crystal  symmetry  case  functional  remark  result  expt.
MgAl2S4 (magnesium thioaluminate)  #166  -  hybrid DFT (HSE06)  -  electronic permittivity 4.45; refractive index 2.11; birefringence 0.064; reflectance below the gap 0.127; electronic polarisability 18.3 Å³ per formula unit  -
intermetallic Sc5MgZn6  #71  -  DFT (r2SCAN)  -  interband ε2 (0.5 eV) 69; interband ε2 (0.75 eV) 23; interband ε2 (1 eV) 13; interband ε2 (1.25 eV) 15; interband ε2 (1.5 eV) 15; interband ε2 (2 eV) 16  -
intermetallic Hf4IrAg  #123  -  HSEsol  -  calculated band gap 0.00 eV  -
lithium lead uranium selenide (Li3Pb2USe6)  #12  -  hybrid DFT (HSE06)  -  calculated least direct gap 1.55 eV  -
magnesium sulfide/germanium on a (110) GaAs substrate  -  -  HSE06 with spin–orbit coupling  -  hole barrier from the first layer into the second -3.31 eV; calculated first layer's gap 4.53 eV; calculated second layer's gap 0.711 eV  -
Y3Au4Sn4  Immm  -  DFT (r2SCAN)  -  resistivity times mean free path along worst axis 80.7 ×10⁻¹⁶ Ω m²  -
lanthanum platinum indium boride (La2Pt6InB)  #166  -  DFT (r2SCAN)  -  unscreened plasma energy of free electrons 2.05 eV; least unscreened plasma energy over polarisations 1.90 eV; lowest plasmon 12.32 eV; sunlight absorbed by an opaque piece 44 %; daylight through a 10 nm film 27 %; width of hyperbolic range 0.00 eV  -
intermetallic Li6Ir2Ga  #166  -  DFT (r2SCAN)  -  states at Fermi level with spin-orbit coupling 0.34 per eV per atom  -
Ba4AsPO  #63  free holes  r²SCAN with spin–orbit coupling  The undoped crystal's own electrons and holes change the coefficient by 10 μV/K or more up to 10¹⁸ per cm³ at 900 K, and the second set's often at heavier doping and lower temperature too. Those values hang on the gap, and on giving electrons and holes the same relaxation time. r2SCAN usually makes a gap too narrow. HSE06 gives these bands a gap of 1.19 eV  highest power factor over relaxation time (300 K) 12 ×10¹⁰ W/(m K² s); highest power factor over relaxation time (600 K) 25 ×10¹⁰ W/(m K² s)  -
Zn5HgSe4Te2  #157  -  Stillinger-Weber (force field)  -  volume 25.6 Å³/atom  -
intermetallic ScNbCo4  #216  (110) in-plane biaxial strain of +2%  DFT (PBEsol)  -  lowest optical phonon at the zone centre (negative if imaginary) 63.70 cm⁻¹  -
wurtzite CdS  P63mc  -  hybrid DFT (HSE06)  -  calculated least direct gap 2.23 eV; calculated band gap with spin-orbit coupling 2.22 eV  band gap 2.5 eV, band gap 2.42 eV
gallium arsenide (110)/tantalum disilicide interface  -  -  DFT (r2SCAN)  -  interface energy 1.51 J/m²  -
yttrium tungsten nitride (YWN3)  #15  -  hybrid DFT (HSE06)  -  calculated least direct gap 3.55 eV; calculated band gap with spin-orbit coupling 3.37 eV; calculated least direct gap with spin-orbit coupling 3.52 eV  -
Hf4Fe  -  (100) film, about 12 Å thick  DFT (PBEsol)  -  density of states within about 0.2 eV of the Fermi level 1.062 states/eV per atom; largest spin moment on one atom 0.000 μB; spin polarisation near the Fermi level 2.65 %  -
ordered Mg0.75Hg0.25Te  #121  -  DFT (r2SCAN)  -  shear modulus 14 GPa; Young's modulus 36 GPa  -
stranskiite (CuZn2(AsO4)2)  -  -  DFT (r2SCAN)  -  elastic constant (C45) -7.6 GPa; elastic constant (C46) 5.4 GPa; elastic constant (C56) -6.8 GPa  -
Ag5SbS4  Immm  -  DFT (r2SCAN)  -  volume 21.0 Å³/atom  Ag5SbS4 (Cmc21): volume 20.80 Å³/atom (diffraction)
LaGaF6  R-3m  -  DFT (r2SCAN)  -  mean Bader charge (La) 2.46 e; mean Bader charge (Ga) 2.20 e; mean Bader charge (F) -0.78 e  -
CsRbCa2Bi2  P4mm  -  hybrid DFT (HSE06)  -  calculated least direct gap 1.68 eV; calculated band gap with spin-orbit coupling 1.14 eV; calculated least direct gap with spin-orbit coupling 1.23 eV  -
Pb2ZrTiO6 (PZT 50/50)  #99  Ti vacancy (VTi)  r²SCAN with HSE06 band edges  further charges may be stable  transition level above valence band (+4/+1) 0.52 eV; transition level below conduction band (+4/+1) 2.96 eV; transition level above valence band (+1/0) 0.56 eV; transition level below conduction band (+1/0) 2.92 eV; transition level above valence band (0/-4) 0.81 eV; transition level below conduction band (0/-4) 2.67 eV  -
Mg6ZrO8  Fm-3m  -  DFT (r2SCAN)  -  mean on site force constant (Mg) 157 N/m; mean on site force constant (Zr) 490 N/m; mean on site force constant (O) 190 N/m  -
YHf2Ga2  P4/mbm  -  DFT (r2SCAN)  -  field gradient Vzz (Y) 7.33 ×10²¹ V/m²; field gradient's asymmetry (Y) 0.00; field gradient Vzz (Hf) -22.1 ×10²¹ V/m²; field gradient's asymmetry (Hf) 0.71; quadrupole coupling size (Hf) 1798 MHz; highest NQR line (Hf) 364 MHz  -
barium calcium chromium oxide (Ba2CaCr2O6)  #139  for T = 600 K  r²SCAN+U  -  median speed (heat carriers along the worst direction) 2.5 km/s; median lifetime (heat carriers along the worst direction) 7.9 ps  -
NH4NaLi2(SO4)2  C2  -  r²SCAN shifted to the HSE06 gap  -  refractive index at long wavelengths 1.51; electronic permittivity 2.29; refractive index at 589 nm 1.52; birefringence at long wavelengths 0.005; birefringence at 589 nm 0.005; Abbe number 86  -
thorium disulfide (011)/aluminum arsenide (110) interface  -  -  r²SCAN+rVV10  -  work of separation 1.06 J/m²; shortest distance across 2.32 Å; interface dipole -0.544 eV  -
BaGa2O3S  Imm2  -  r²SCAN shifted to the HSE06 gap  -  refractive index at long wavelengths 1.92; electronic permittivity 3.70; refractive index at 589 nm 1.97; birefringence at long wavelengths 0.043; birefringence at 589 nm 0.049; Abbe number 31  -
intermetallic Hf3Pt3Zn2  #193  -  DFT (r2SCAN)  -  interband ε2 (3 eV) 11; interband ε2 (5 eV) 10  -
LiTiF5  C2/c  -  DFT (r2SCAN)  -  mean Bader charge (Li) 0.92 e; mean Bader charge (Ti) 2.56 e; mean Bader charge (F) -0.70 e  -
cubic antiperovskite Ca3GeO  Pm-3m  +1% biaxial strain in the (001) plane  hybrid DFT (HSE06)  -  calculated smallest direct gap 0.470 eV  unstrained Ca3GeO (Imma): band gap 0.8 eV (powder, diffuse reflectance)
lithium bismuth sulfide (LiBiS2)  #227  -  r²SCAN+rVV10  -  volume 21.3 Å³/atom  -
vanadium boride (V3B4)  #71  for T = 300 K  DFT (r2SCAN)  -  frequency below which heat is carried (50%) 155 cm-1; frequency below which heat is carried (90%) 244 cm-1  -